DFT results

- Cs₂BeCrS₄ [#70]: r2SCAN+rVV10 largest phonon frequency in the Brillouin zone 563 cm^-1, ωLO,max at Γ 563 cm^-1, arithmetic mean of the phonon frequencies 214 cm^-1, first-moment Debye temperature 410 K, widest gap in the phonon density of states 76 cm^-1, zero-point energy correction 39.8 meV/atom
- Cu2InAlSe4 [I-42m], interstitial H, in the growth that favours it most: r2SCAN with HSE06 band edges ΔHf (EF = E_VBM + Eg/2) 1.67 eV
- CsCdAs₃O₆ [#146]: r²SCAN (remark: doubtful) directionally averaged hole effective mass (harmonic mean) 1.087 m₀
- NiCuBi [#129]: r²SCAN average volume of nickel atoms by Bader partitioning 12.2 Å^3, average volume of copper atoms by Bader partitioning 13.6 Å^3, average volume of bismuth atoms by Bader partitioning 24.3 Å^3
- Ti-for-Si substitution at the abrupt interface of SiO₂ with (001)-oriented Si, 0.42×10¹⁴ per cm²: r²SCAN (remark: another sort of site lies lower; an idealized interface; this method failed its lab check) segregation energy relative to bulk silicon -2.74 eV, dopant-induced potential step at the SiO₂/Si interface (positive when SiO₂ bands rise relative to Si) 0.02 eV
- MgAu5Zn4 [P4/mmm]: r²SCAN lightness (L*) 89, colour parameter a* 1, b* (CIELAB color) 0.00, chroma C* 1
- GaTiI4 [C2/m]: r2SCAN+SOC orbital magnetic moment of titanium with spins along [0.30 0 1] -0.044 Bohr magnetons, Ti orbital moment for magnetization along the b axis -0.054 Bohr magnetons
- PtZn₄ [#87]: r²SCAN 16 component of the elastic stiffness tensor in Voigt notation -4.4 GPa
- chalcopyrite AgAlSe₂, +1% biaxial strain in the (001) plane, other dimensions held: HSE06 computed bandgap 2.27 eV [experiment: unstrained AgAlSe2 (chalcopyrite, I-42d): band gap = 2.55 eV]
- Ti₄Nb₂Mo(001) slab [#2], 18.1 Å film: BLYP (remark: doubtful: it includes the strain energy of another functional's geometry) surface energy 1.76 J m⁻²
- GaO [#92], interstitial hydrogen (Hᵢ), in the growth that favours it most: r2SCAN with HSE06 band edges ΔHf (EF = E_VBM + Eg/2) 1.72 eV
- MgZnMnO₄ [#74], at 300 K: r2SCAN+U lattice thermal conductivity along the a axis within a single 100 nm grain 12 W/(m K), intragranular κ_lat along the b axis (grain size 100 nm) 9.3 W/(m K), grain-interior phonon thermal conductivity parallel to c at 100 nm grain size 9.1 W/(m K)
- rhombohedral NiS(10-11)/monoclinic Nb₂O₅(100): r2SCAN+rVV10 shortest film–substrate distance 1.93 Å
- KCeF₅ [#71]: r2SCAN shifted to the HSE06 gap direct absorption edge (α = 1 μm⁻¹) 5.69 eV, computed offset of the absorption onset above the band gap 0.28 eV, direct absorption edge (α = 10 μm⁻¹) 5.84 eV, α at 589 nm (direct transitions only) 0.00 per μm, theoretical maximum power conversion efficiency of a 0.5 μm thick solar cell from direct absorption 0.0 %
- NbIrGe [#62]: PBEsol average volume per atom 15.4 A^3/atom [experiment: volume = 15.52 Å³/atom (diffraction)]
- CdZn₂Se₃ [#9]: Boltzmann equation in r2SCAN+rVV10 coherence fraction κC/(κP + κC) at 300 K from r2SCAN BTE calculations 2.67 %, lattice thermal conductivity anisotropy ratio κ_max/κ_min at 300 K (BTE, r2SCAN) 1.13, minimum principal component of κph(300 K) from the BTE at the r²SCAN level 5.58 W/(m K), mean relative phonon linewidth at 300 K (BTE, r2SCAN) 1.65 %, directionally averaged lattice thermal conductivity κL at 300 K from the r2SCAN phonon BTE 5.91 W/(m K)